Computed values

We ran r2SCAN+rVV10 on GePS (space group Pnna, No. 52) (T/K = 600) and found that its lattice thermal conductivity along the a axis within a single 100 nm grain is 3.3 W m⁻¹ K⁻¹, its grain-interior phonon thermal conductivity parallel to b at 100 nm grain size is 3.9 W m⁻¹ K⁻¹ and its lattice thermal conductivity along the c axis within a single 100 nm grain is 0.42 W m⁻¹ K⁻¹.

We ran r2SCAN+rVV10 on Rb3GaS3 (space group C2/m, No. 12) and found that its me* is 0.35 m0.

We ran r2SCAN+rVV10 shifted to the HSE06 gap on C3H4N2S (space group Pbca, No. 61) and found that its long-wavelength refractive index is 1.86, its electronic dielectric constant is 3.45, its refractive index at a wavelength of 589 nm is 1.91, its long-wavelength birefringence is 0.094, its optical birefringence at 589 nm is 0.094 and its Abbe value is 23.

We ran DFT-PBEsol on Mg3Hg2Te5 (space group R3m, No. 160) and found that its E_f is -0.55 eV per atom.

When La2MgPd3Sn4 (space group P-4m2, No. 115) is calculated with DFT-r2SCAN, the Vzz at the La nucleus is 6.86 ×10²¹ V/m², the ηQ(La) is 0.03, the abs(CQ) for La is 34.2 MHz, the highest-frequency La NQR line is 7.32 MHz, the Vzz at the Mg nucleus is -0.55 ×10²¹ V/m² and the ηQ(Mg) is 0.00.

When AlN(10-10) [P6_3mc] covered by BeO(10-10) [P6_3mc] is calculated with r2SCAN+rVV10, the work of separation (WoS) is 1.25 J/m², the minimum interfacial distance is 1.69 Å and the interface dipole potential step ΔV is -0.20 eV.

We ran r2SCAN with HSE06 band edges on the sulfur self-interstitial in MgCd2S3 (space group Imm2, No. 44) and found that its ε(+1/0) − Ev is 0.66 eV and its Ec − ε(+1/0) is 2.12 eV.

When CsSrGaSe3 (space group Cmcm, No. 63) is calculated with r2SCAN+rVV10 shifted to the HSE06 gap, the long-wavelength refractive index is 2.15, the electronic dielectric constant is 4.63, the refractive index at a wavelength of 589 nm is 2.30, the long-wavelength birefringence is 0.052, the optical birefringence at 589 nm is 0.138 and the lowest photon energy with direct absorption coefficient α_dir ≥ 1 μm⁻¹ is 2.26 eV.

When Fe4CoNi (space group C2/m, No. 12) is calculated with DFT-r2SCAN, the bulk elastic modulus is 187 GPa.

When a lanthanum monovacancy neighboring silicon substituting for aluminum in rhombohedral lanthanum aluminate (space group R-3c, No. 167) is calculated with DFT-HSE06 (remark: the host may rearrange around Si_Al–v_La(0); another spin is within 0.1 eV), the magnetic moment (q = 0) is 0 Bohr magnetons.

We ran r2SCAN+rVV10 on RbTl4Br5 (space group Immm, No. 71) and found that its minimum thallium–bromine bond distance d_min is 3.29 Å and its minimum rubidium–bromine bond distance d_min is 3.32 Å.

We ran PET-OMAD-S (machine-learned potential) on WSi (space group P4/nmm, No. 129) (+2% strain along the [100] axis, no transverse cell relaxation) and found that its lowest zone-centre optic mode frequency (negative when imaginary) is 156.9 cm-1.

When negative charge carriers (e⁻) in ramsdellite titanium dioxide is calculated with r2SCAN + SOC, the Seebeck coefficient α for a doping density of 1e+18/cm³ at 300 K is -697 μV/K, the Seebeck coefficient α for a doping density of 1e+19/cm³ at 300 K is -499 μV/K, the Seebeck coefficient α for a doping density of 1e+20/cm³ at 300 K is -303 μV/K and the Seebeck coefficient α for a doping density of 1e+21/cm³ at 300 K is -125 μV/K.

We ran DFT-r2SCAN on Ba3H5I (space group Cmcm, No. 63) and found that its VB1–VB2 splitting is 0.01 eV.

We ran PBEsol+DMFT on YPd2Sn (space group P6_3/mmc, No. 194) and found that its maximum PM-phase persistent d-shell moment is 0.000 Bohr magnetons, its maximum short-time (τ = 0) d-shell moment is 0.714 Bohr magnetons and its mass enhancement m*/m is 1.008.

We ran r2SCAN+U on Sr3FeO4F (space group I4/mcm, No. 140) and found that its band gap pressure coefficient is 1.0 meV/GPa, its theoretical volumetric deformation potential of the energy gap is -0.09 eV, its theoretical volume deformation potential of the minimum direct band gap is -0.13 eV, its slope of ln(magnetic moment) vs. ln(volume) is 0.05 and its bulk modulus under hydrostatic loading is 93.6 GPa.

We ran DFT-HSE06 on the (10-12) face of Sr2CuAgAs2 (space group P-6m2, No. 187) (terminated by AgAs over 2 Sr, from the bulk band edges) and found that its surface electron affinity is 2.52 eV.

We ran HISS on NiPtAl4 (space group P4/mmm, No. 123) and found that its cell volume per atom is 15.9 Å³/atom.

We ran HSE06 + SOC on positive charge carriers (holes) in double perovskite Sr2InSbO6 and found that its Seebeck coefficient α for a doping density of 1e+18/cm³ at 600 K is 772 μV/K, its Seebeck coefficient α for a doping density of 1e+19/cm³ at 600 K is 574 μV/K, its Seebeck coefficient α for a doping density of 1e+20/cm³ at 600 K is 377 μV/K and its Seebeck coefficient α for a doping density of 1e+21/cm³ at 600 K is 187 μV/K.

We ran DFT-r2SCAN on Ru2TaGe (space group I4/mmm) and found that its Ru 4d partial density of states at the Fermi level per eV per Ru atom is 0.43, its Ta 5d partial density of states at the Fermi level per eV per Ta atom is 0.48, its Ge 4s partial density of states at the Fermi level per eV per Ge atom is 0.037 and its Ge 4p partial density of states at the Fermi level per eV per Ge atom is 0.20.

We ran r2SCAN+rVV10 on CsRhP2S7 (space group C2, No. 5) and found that its me* is 1.60 m0.

When La3RhAg (space group Cmcm, No. 63) is calculated with DFT-r2SCAN, the cell volume per atom is 29.3 Å³/atom.

We ran DFT-r2SCAN on Hf3Au (space group Pm-3n, No. 223) and found that its minimum Hf–Hf interatomic distance is 2.72 Å and its minimum hafnium–gold bond distance d_min is 3.04 Å.

We ran DFT-r2SCAN on InSnF7 (space group P2_1/c, No. 14) and found that its electron effective mass at 5° from c* is 0.42 m0, its electron mass 5° off the a-axis is 0.43 m0 and its b-axis electron effective mass is 0.45 m0.

We ran PET-OMat-S (machine-learned potential) on TiIr2Cu (space group I4/mmm, No. 139) (remark: without LO-TO splitting) and found that its highest optical phonon frequency at Γ is 237 cm-1.

We ran DFT-HSE06 on GeCPH6Cl3 (space group P1, No. 1) and found that its theoretical bandgap energy is 4.00 eV.

When Cd2Zn5Se7 (space group R3m, No. 160) is calculated with Stillinger-Weber (force field), the GH is 29.53 GPa, the Young's modulus (Voigt–Reuss–Hill average) is 76.51 GPa, the single-crystal elastic constant C11 is 113.8 GPa, the single-crystal elastic constant C12 is 45.53 GPa, the single-crystal elastic constant C13 is 37.19 GPa and the single-crystal elastic constant C33 is 97.02 GPa.

When MgAg5Ga2 (space group I4/mmm, No. 139) is calculated with DFT-r2SCAN, the bare intraband plasma frequency ħω_p is 7.93 eV, the minimum principal-axis bare plasma energy ħω_p,min is 7.73 eV, the lowest bulk plasmon energy is 9.28 eV, the plasmonic FOM (−Re ε/Im ε) at 633 nm is 3.0, the solar energy absorption of an opaque layer is 17 % and the daylight transmittance of a 10 nm film is 39 %.

When SrRu4B4 (space group P4_2/n, No. 86) is calculated with DFT-r2SCAN, the average net Bader charge per Sr atom is 1.39 e, the average net Bader charge per Ru atom is -0.11 e and the average net Bader charge per B atom is -0.24 e.

We ran DFT-r2SCAN on Na2HgGaF8 (space group Cmmm, No. 65) and found that its Vzz at the Na nucleus is -0.22 ×10²¹ V/m², its ηQ(Na) is 0.26, its abs(CQ) for Na is 0.556 MHz, its highest-frequency Na NQR line is 0.281 MHz, its Vzz at the Ga nucleus is -8.16 ×10²¹ V/m² and its ηQ(Ga) is 0.49.

When Pt7Cu (space group Fm-3m, No. 225) is calculated with DFT-r2SCAN, the unit-cell parameter a is 7.807 Å, the density is 19.95 g/cm³ and the ⟨dNN⟩ is 2.760 Å. As measured, it has a = 7.789 Å (diffraction) and a density of 19.958 g/cm³ (kitagohaite, Ca7Ge type, calculated from X-ray cell).

We ran mBEEF on EuSrTi2O6 (space group I-42m, No. 121) (external pressure of 4 GPa) and found that its density of electronic states g(E) within roughly 0.2 eV on either side of the Fermi level is 1.050 states/eV per atom, its spin polarisation of the electronic states near the Fermi level is 96.21 % and its highest spin moment of any atom is 6.601 Bohr magnetons.